At the r²SCAN level, AuNi4Yb [F-43m] shows a site moments (Yb) of 0.53 μB and a site moments (Ni) of 0.49 μB. At the r2SCAN+U level, NaLi2VF6 [R3] shows a site moments (V) of 1.55 μB. According to r²SCAN, CoNiGa2 [P4/mmm] has a site moments (Co) of 0.90 μB and a site moments (Ni) of 0.11 μB. At the r²SCAN level, SnCrZnSe4 [Imma] shows a site moments (Cr) of 3.09 μB and a site moments (Sn) of -0.04 μB. According to r²SCAN, RuNi2V [P4/mmm] has a site moments (V) of -0.30 μB, a site moments (Ni) of 0.42 μB and a site moments (Ru) of 0.30 μB. According to r²SCAN, V5Cr4Ni [P4/mmm] has a site moments (Ni) of -0.39 μB. According to r2SCAN+U, MoSnNaF6 [P-31c] has a site moments (Mo) of 1.76 μB. According to r²SCAN, IrAgRbF6 [C2] has a site moments (Ir) of 0.51 μB. At the r²SCAN level, L10 NiFe shows a site moments (Fe) of 2.95 μB and a site moments (Ni) of 0.76 μB. Experiment gives Fe0.5Ni0.5 (alloy, Fm-3m) an ordered moment of 2.6 μB (for Fe, neutron diffraction and magnetometry). Experiment gives NiFe (alloy, Fm-3m) an ordered moment of 0.6 μB (for Ni, neutron diffuse scattering). At the r²SCAN level, Al12MoMg16 [R3m] shows a site moments (Mo) of 0.58 μB. According to r²SCAN, Fe8VZr3 [R3m] has a site moments (V) of -2.42 μB. According to r²SCAN, BeCe2SiC [P21/m] has a site moments (C) of -0.04 μB.